Simulation summary

Calculations on Al2NP in Pmn21 with PBEsol yield a min. optical phonon freq. at Γ (imag. as negative) of 82.21 cm^-1.

With r2SCAN shifted to the HSE06 gap with spin–orbit coupling, we obtain for TlPbAlF6 in Imma a refractive index in the long-wavelength limit of 1.68, an ε∞ of 2.83, a refractive index at 589 nm of 1.71, an optical anisotropy Δn in the long-wavelength limit of 0.010, a birefringence Δn at 589 nm of 0.012 and a νd of 34.

Calculations on Al5Ga3P8 in R3m with PBEsol yield a min. optical phonon freq. at Γ (imag. as negative) of 42.88 cm^-1, a mean phonon thermal conductivity κph at a temperature of 300 K of 38.39 W m-1 K-1, a basal-plane (⊥ c) lattice thermal conductivity at room temperature of 44.28 W m-1 K-1, a lattice thermal conductivity in the c direction at room temperature of 26.60 W m-1 K-1 and an average lattice thermal conductivity of the isotopically pure crystal at room temperature of 39.15 W m-1 K-1.

With r2SCAN+rVV10, we obtain for BaP3 in C2/m an avg. Bader vol. (Ba) of 26.7 Å3 and an avg. Bader vol. (P) of 23.9 Å3.

With r2SCAN+rVV10, we obtain for MgGa2SnAs4 in I-42m an energy above the hull (EAH) of 24 meV atom⁻¹, an energy of cohesion of 3.35 eV/atom, a mass density of 4.87 g/cc and a formation energy E_f calculated with spin–orbit coupling (SOC) of -0.396 eV/atom.

With r2SCAN+rVV10, we obtain for MgCdTe2 in Pm (at 300 K) a frequency at 50% cumulative lattice thermal conductivity of 22 cm^-1 and a frequency at 90% cumulative lattice thermal conductivity of 54 cm^-1.

With r2SCAN+D4, we obtain for MgCu2-type Ni2Sc a ΔHf of -0.49 eV/atom. In experiments on it, the formation enthalpy is -129 kJ/mol (by direct synthesis calorimetry).

With r2SCAN+SOC, we obtain for H2Mg3Pb in Cmcm a DOS near EF (about ±0.4 eV) of 0.077 states/eV per atom.

Calculations on a zinc monovacancy in BaO2Zn in P3_121 (at the chemical potential limit most favorable to the defect) with r2SCAN with HSE06 band edges (remark: further charges may be stable) yield a formation energy with the Fermi level at midgap of 1.53 eV.

With G0W0+BSE, we obtain for MgO2 in Pa-3 (ε_biax = -3% in the (001) plane, all other strains zero) a lowest direct exciton binding energy of 3.350 eV, a lowest bright exciton energy of 7.927 eV and a refractive index n at 589 nm with electron-hole interaction of 1.640.

Calculations on Rh(111) on ZrO2(100) (polar orthorhombic hafnia structure) with r2SCAN+rVV10 with HSE06 band edges yield an n-type barrier height of 1.95 eV.

Calculations on CaPdSb in Pnma with r2SCAN yield an unscreened free-electron (Drude) plasma energy of 3.79 eV, a minimum unscreened ħω_p over polarizations of 3.05 eV, an energy of the lowest-lying plasmon of 12.99 eV, a fraction of incident sunlight absorbed by an opaque specimen of 55 %, a visible transmittance T_vis at a film thickness of 10 nm of 45 % and a spectral width of the indefinite-permittivity range of 0.00 eV.

With r2SCAN, we obtain for CrB-type CaSi a real part of the dielectric constant at a wavelength of 633 nm of 13 and an imaginary part of the dielectric function at 633 nm of 6.4.

Calculations on F4InSc in C2/c with HSE06 yield a computed bandgap energy of 3.66 eV.

With r2SCAN+rVV10, we obtain for Pt2S6Sn in C2/m a hole eff. mass (5° from a) of 0.71 m₀, a m*h,b of 1.8 m₀ and a hole effective mass at 5° from the c* axis of 3.7 m₀.

Calculations on CoLiSiTi in F-43m with r2SCAN yield a non-SOC r2SCAN band gap of 1.52 eV.

Calculations on Si3Ta4V in I4/mcm with r2SCAN yield a real part of the dielectric constant at a wavelength of 633 nm of 3.4 and an imaginary part of the dielectric function at 633 nm of 27.

With HSE06, we obtain for tetragonal AuBr3Cs perovskite in I4/mmm an ε∞ of 8.84, a refractive index (RI) of 2.97, an optical birefringence of 1.387, a sub-bandgap reflectance of 0.247 and a high-frequency polarizability α∞ of 28.7 Å³ per formula unit.

Calculations on Y2MnCu3Ga4 in P-4m2 with r2SCAN yield a bulk modulus of 98 GPa.

Calculations on the hydrogen interstitial in Ba2GaNbO6 in Fm-3m (at the chemical potential limit most favorable to the defect) with r2SCAN with HSE06 band edges yield a formation energy E_f of the defect with charge +1 for a Fermi level at the top of the valence band of -1.37 eV, a formation energy E_f of the defect with charge 0 for a Fermi level at the top of the valence band of 2.55 eV and a formation energy E_f of the defect with charge -1 for a Fermi level at the top of the valence band of 7.09 eV.

With HSE06, we obtain for a cesium monovacancy in CdCsErTe3 in Cmcm (remark: 4f levels left out) a transition level ε(0/−) measured from the VBM of 0.05 eV and a transition level ε(0/−) measured down from the CBM of 2.15 eV.

Calculations on conduction electrons in GeSi2Sn in I-42d with r2SCAN with spin–orbit coupling (remark: The undoped crystal's own electrons and holes change the coefficient by 10 μV/K or more up to 10¹⁹ per cm³ at 900 K, and the second set's often at heavier doping and lower temperature too. Those values hang on the gap, and on giving electrons and holes the same relaxation time. r2SCAN usually makes a gap too narrow. HSE06 gives these bands a gap of 0.97 eV) yield a thermoelectric power at 600 K and a carrier density of 1e+18 cm⁻³ of -584 μV/K, a thermoelectric power at 600 K and a carrier density of 1e+19 cm⁻³ of -393 μV/K, a thermoelectric power at 600 K and a carrier density of 1e+20 cm⁻³ of -218 μV/K and a thermoelectric power at 600 K and a carrier density of 1e+21 cm⁻³ of -97 μV/K.

With r2SCAN, we obtain for BaP2Rh5 in Immm a C11 of 221 GPa, a C12 of 115 GPa, a C13 of 108 GPa, a C22 of 281 GPa, a C23 of 101 GPa and a C33 of 186 GPa.

With r2SCAN, we obtain for Ca2InPt2 in Immm a 5d-projected electron count per Pt site in the occupied bands of 9.3, an EF-referenced center of mass of the occupied Pt 5d partial DOS of -3.20 eV, a 5s-projected electron count per In site in the occupied bands of 1.5, an EF-referenced center of mass of the occupied In 5s partial DOS of -5.93 eV, a 5p-projected electron count per In site in the occupied bands of 2.6 and an EF-referenced center of mass of the occupied In 5p partial DOS of -2.83 eV.